We ran HSEsol on InIrZrMg (F-43m) and found that its calculated E_g is 1.19 eV.
As measured, MnO (Fm-3m) has a band gap of 3.9 eV. We ran HSE06 on rock salt manganese(II) oxide (Fm-3m) and found that its calculated E_g is 2.90 eV.